Simulation summary

Tl3PO3S (P63) by r²SCAN+rVV10 → calculated minimum direct band gap 2.85 eV, calculated electronic band gap Eg with SOC included 2.49 eV
V4Nb2O9 (No. 165) by r²SCANh → calculated minimum direct band gap 1.48 eV, calculated electronic band gap Eg with SOC included 1.45 eV, density ρ 5.40 g cm⁻³, signed distance to the hull of all other phases (positive above) 2 meV/atom
Ba3HfTi2N6 (C2/m) by r2SCAN → calculated minimum direct band gap 1.26 eV
BiSr3N (No. 221) by HSE06 → calculated minimum direct band gap 0.94 eV; vs experiment: optical gap 0.89 eV (at an unstated temperature, by diffuse reflectance, on a powder)
Ga2ZnSiAs4 (No. 121) by r2SCAN → calculated minimum direct band gap 1.28 eV
BiTlPo2 (No. 166) by HSE06 → calculated minimum direct band gap 0.19 eV, calculated electronic band gap Eg with SOC included 0.00 eV
Cs2HAsO4·2H2O (No. 14) by r2SCAN → calculated minimum direct band gap 4.95 eV
BaSiSe3 (No. 12) by HSE06 → calculated minimum direct band gap 3.11 eV
CdGeN2 (No. 33) by HSE06 → calculated minimum direct band gap 2.27 eV, calculated electronic band gap Eg with SOC included 2.26 eV
CuLuSrS3 (No. 63) by HSE06 → calculated minimum direct band gap 2.50 eV, calculated electronic band gap Eg with SOC included 2.26 eV
MoCl3 (No. 163) by HSE06 → calculated minimum direct band gap 3.68 eV
TlPF6 (No. 148) by r2SCAN → calculated minimum direct band gap 6.69 eV, calculated electronic band gap Eg with SOC included 6.27 eV
Ni2(O3)(SO4) (Pmn21) by HSE06 → calculated minimum direct band gap 4.22 eV
TeSO4 (No. 15) by HSE06 → calculated minimum direct band gap 3.86 eV, calculated electronic band gap Eg with SOC included 3.69 eV, calculated direct band gap with SOC 3.86 eV
V4ZnCu3O14 (No. 1) by r²SCAN+U → calculated minimum direct band gap 2.18 eV
KPuO5C (No. 194) by r2SCAN → calculated minimum direct band gap 2.18 eV, calculated electronic band gap Eg with SOC included 1.76 eV